Simulation summary

Within r2SCAN, MgMoRh2 (P4/mmm, no. 123) is found to have an interband ε2 (3 eV) of 18 and an interband ε2 (5 eV) of 7.7. Within PBEsol, Ni2Mo3O8 (P6_3mc, no. 186) is found to have a lattice constant a of 5.703 Å and a lattice constant c of 9.805 Å. Measurements on it find a = 5.747, c = 9.863 Å (15 K, neutron powder diffraction). Within r2SCAN with HSE06 band edges, an O vacancy defect (Vac_O) in Hf3O3N2 (Cmcm, no. 63) (site 8f at 0 0.04 0.12) (remark: further charges may be stable) is found to have a transition level above valence band (0/-1) of 4.21 eV and a transition level above valence band (-1/-2) of 4.52 eV. Y5Cu3 (P-1, no. 2) was studied in r2SCAN, where its volume equals 25.0 Å³ per atom. HgHfV2O8 (I-4, no. 82) (temperature: 300) was studied in Boltzmann equation in r2SCAN+U, where its mean lattice thermal conductivity in r2SCAN+U at 300 K equals 2.99 W/(m K), its lattice thermal conductivity in its worst direction at 300 K by the Boltzmann equation in r2SCAN+U equals 2.38 W/(m K), its ratio of the best direction's lattice thermal conductivity to the worst's at 300 K by the Boltzmann equation in r2SCAN+U equals 1.39, its mean width of the phonons, as a share of their frequency, in r2SCAN+U at 300 K equals 3.0 % and its share of the lattice thermal conductivity that is tunnelling between modes at 300 K by the Boltzmann equation in r2SCAN+U equals 17.60 %. Within r2SCAN, AgCuSb (F-43m, no. 216) is found to have a lowest optical phonon at the zone centre (negative if imaginary) of 108.3 cm⁻¹. Within r2SCAN, filled skutterudite NdRu4Sb12 is found to have a plasma frequency of 1.84 eV, a rms Fermi velocity of 2.34 ×10⁵ m/s and a resistivity times mean free path of 38.6 ×10⁻¹⁶ Ω m². Within r2SCAN, NASICON-type KHf2(PO4)3 (at 300 K) is found to have a median free path (heat carriers) of 3.3 nm and a median speed (heat carriers) of 2.6 km/s.